{"formula": "C11H11CdN3O8", "sg": "No. 2", "xc": "r2SCAN+rVV10 shifted to the HSE06 gap", "n∞": 1.76, "clamped-ion dielectric permittivity ε(∞)": 3.09, "RI at 589 nm": 1.81, "birefringence in the long-wavelength limit": 0.318, "Δn(589 nm)": 0.358, "Vd": 20}
{"formula": "MgTa2O6", "sg": "P321", "lab value": "MgTa2O6 (P42/mnm): refractive index = 2.18 (along c, direct focusing in a polarizing microscope)", "xc": "r2SCAN shifted to the HSE06 gap", "n∞": 2.12, "clamped-ion dielectric permittivity ε(∞)": 4.49, "RI at 589 nm": 2.17, "birefringence in the long-wavelength limit": 0.075, "Δn(589 nm)": 0.088, "Vd": 31}
{"formula": "BaLu2O4", "sg": "No. 62", "xc": "r2SCAN shifted to the HSE06 gap", "n∞": 1.97, "clamped-ion dielectric permittivity ε(∞)": 3.90, "RI at 589 nm": 2.01, "birefringence in the long-wavelength limit": 0.023, "Δn(589 nm)": 0.025, "Vd": 45}
{"formula": "ScAl(BO3)2", "sg": "No. 148", "xc": "r2SCAN shifted to the HSE06 gap", "n∞": 1.77, "clamped-ion dielectric permittivity ε(∞)": 3.13, "RI at 589 nm": 1.79, "birefringence in the long-wavelength limit": 0.054, "Δn(589 nm)": 0.055, "Vd": 63}
{"formula": "Cr3B7O13I", "sg": "F-43c", "xc": "r2SCAN+U shifted to the HSE06 gap", "n∞": 1.85, "clamped-ion dielectric permittivity ε(∞)": 3.41, "RI at 589 nm": 1.87, "Vd": 45, "direct optical absorption onset E_onset at 1 μm⁻¹ [eV]": 3.92, "calculated absorption edge offset above Eg [eV]": 0.08}
{"formula": "(HCl)(Cl2)", "sg": "P-1", "xc": "r2SCAN+rVV10 shifted to the HSE06 gap", "n∞": 1.77, "clamped-ion dielectric permittivity ε(∞)": 3.13, "RI at 589 nm": 1.81, "birefringence in the long-wavelength limit": 0.580, "Δn(589 nm)": 0.655, "direct optical absorption onset E_onset at 1 μm⁻¹ [eV]": 4.27}
{"formula": "IOF3", "sg": "P212121", "xc": "r2SCAN shifted to the HSE06 gap + SOC", "n∞": 1.80, "clamped-ion dielectric permittivity ε(∞)": 3.22, "RI at 589 nm": 1.84, "birefringence in the long-wavelength limit": 0.088, "Δn(589 nm)": 0.098, "Vd": 27}
{"formula": "Rb4ZnBi2", "sg": "R-3m", "xc": "r2SCAN shifted to the HSE06 gap + SOC", "n∞": 2.52, "clamped-ion dielectric permittivity ε(∞)": 6.37, "RI at 589 nm": 2.93, "birefringence in the long-wavelength limit": 0.637, "Δn(589 nm)": 0.906, "direct optical absorption onset E_onset at 1 μm⁻¹ [eV]": 1.26}
{"formula": "Zn3(BO3)2", "sg": "No. 2", "lab value": "Zn3(BO3)2 (phase not stated): refractive index = 1.669 (at 589 nm, least principal value)", "xc": "r2SCAN shifted to the HSE06 gap", "n∞": 1.68, "clamped-ion dielectric permittivity ε(∞)": 2.82, "RI at 589 nm": 1.70, "birefringence in the long-wavelength limit": 0.076, "Δn(589 nm)": 0.079, "Vd": 58}
{"formula": "YAlWO6", "sg": "No. 163", "xc": "r2SCAN shifted to the HSE06 gap", "n∞": 2.05, "clamped-ion dielectric permittivity ε(∞)": 4.20, "RI at 589 nm": 2.10, "birefringence in the long-wavelength limit": 0.048, "Δn(589 nm)": 0.049, "Vd": 27}
{"formula": "Co2(OH)3Br", "sg": "No. 12", "xc": "r2SCAN+U shifted to the HSE06 gap", "n∞": 1.78, "clamped-ion dielectric permittivity ε(∞)": 3.18, "RI at 589 nm": 1.81, "birefringence in the long-wavelength limit": 0.029, "Δn(589 nm)": 0.032, "Vd": 41}
{"formula": "MnGaTeO6", "sg": "No. 15", "xc": "r2SCAN+U shifted to the HSE06 gap", "n∞": 2.15, "clamped-ion dielectric permittivity ε(∞)": 4.61, "RI at 589 nm": 2.30, "birefringence in the long-wavelength limit": 0.031, "Δn(589 nm)": 0.062, "direct optical absorption onset E_onset at 1 μm⁻¹ [eV]": 2.50}
{"formula": "Li3TlMg4F12", "sg": "No. 204", "xc": "r2SCAN shifted to the HSE06 gap", "n∞": 1.52, "clamped-ion dielectric permittivity ε(∞)": 2.30, "RI at 589 nm": 1.53, "Vd": 55, "direct optical absorption onset E_onset at 1 μm⁻¹ [eV]": 6.95, "calculated absorption edge offset above Eg [eV]": 0.10}
{"formula": "CsNiRhF6", "sg": "No. 149", "xc": "r2SCAN+U shifted to the HSE06 gap", "n∞": 1.52, "clamped-ion dielectric permittivity ε(∞)": 2.32, "RI at 589 nm": 1.54, "birefringence in the long-wavelength limit": 0.028, "Δn(589 nm)": 0.030, "Vd": 56}
{"formula": "Nb2MoO6", "sg": "C2/m", "xc": "r2SCAN+U shifted to the HSE06 gap", "n∞": 3.49, "clamped-ion dielectric permittivity ε(∞)": 12.2, "RI at 589 nm": 2.62, "birefringence in the long-wavelength limit": 1.528, "Δn(589 nm)": 0.899, "direct optical absorption onset E_onset at 1 μm⁻¹ [eV]": 0.81}
{"formula": "Rb2Tl2SnBr6", "sg": "C2/m", "xc": "r2SCAN+rVV10 shifted to the HSE06 gap", "n∞": 2.00, "clamped-ion dielectric permittivity ε(∞)": 4.00, "RI at 589 nm": 2.11, "birefringence in the long-wavelength limit": 0.066, "Δn(589 nm)": 0.109, "Vd": 11}
{"formula": "LiCa3FeO6", "sg": "No. 167", "xc": "r2SCAN+U shifted to the HSE06 gap", "n∞": 2.25, "clamped-ion dielectric permittivity ε(∞)": 5.06, "RI at 589 nm": 2.44, "birefringence in the long-wavelength limit": 0.001, "Δn(589 nm)": 0.007, "Vd": 6.9}
{"formula": "Cs3Pb2MgBr9", "sg": "P-3m1", "xc": "r2SCAN+rVV10 shifted to the HSE06 gap", "n∞": 1.96, "clamped-ion dielectric permittivity ε(∞)": 3.85, "RI at 589 nm": 2.05, "birefringence in the long-wavelength limit": 0.001, "Δn(589 nm)": 0.002, "Vd": 14}
{"formula": "BaPd2O3", "sg": "No. 141", "xc": "r2SCAN shifted to the HSE06 gap", "n∞": 2.35, "clamped-ion dielectric permittivity ε(∞)": 5.51, "RI at 589 nm": 2.48, "birefringence in the long-wavelength limit": 0.206, "Δn(589 nm)": 0.287, "Vd": 12}
{"formula": "C11H9BrN2O2", "sg": "No. 2", "xc": "r2SCAN+rVV10 shifted to the HSE06 gap", "n∞": 1.83, "clamped-ion dielectric permittivity ε(∞)": 3.34, "RI at 589 nm": 1.89, "birefringence in the long-wavelength limit": 0.544, "Δn(589 nm)": 0.634, "Vd": 17}
{"formula": "C16H12Cl2N4Zn", "sg": "P-1", "xc": "r2SCAN+rVV10 shifted to the HSE06 gap", "n∞": 1.88, "clamped-ion dielectric permittivity ε(∞)": 3.54, "RI at 589 nm": 1.97, "birefringence in the long-wavelength limit": 0.285, "Δn(589 nm)": 0.342, "Vd": 11}
{"formula": "Ba2MgSb2", "sg": "No. 72", "xc": "r2SCAN+rVV10 shifted to the HSE06 gap", "n∞": 2.97, "clamped-ion dielectric permittivity ε(∞)": 8.84, "RI at 589 nm": 3.58, "birefringence in the long-wavelength limit": 0.138, "Δn(589 nm)": 0.333, "direct optical absorption onset E_onset at 1 μm⁻¹ [eV]": 1.25}
{"formula": "Ba3Ca(CN2)N2", "sg": "No. 62", "xc": "r2SCAN shifted to the HSE06 gap", "n∞": 2.25, "clamped-ion dielectric permittivity ε(∞)": 5.07, "RI at 589 nm": 2.45, "birefringence in the long-wavelength limit": 0.152, "Δn(589 nm)": 0.147, "direct optical absorption onset E_onset at 1 μm⁻¹ [eV]": 2.45}
{"formula": "SrPb2UO8", "sg": "No. 65", "xc": "r2SCAN shifted to the HSE06 gap", "n∞": 2.20, "clamped-ion dielectric permittivity ε(∞)": 4.85, "RI at 589 nm": 2.36, "birefringence in the long-wavelength limit": 0.178, "Δn(589 nm)": 0.199, "direct optical absorption onset E_onset at 1 μm⁻¹ [eV]": 2.25}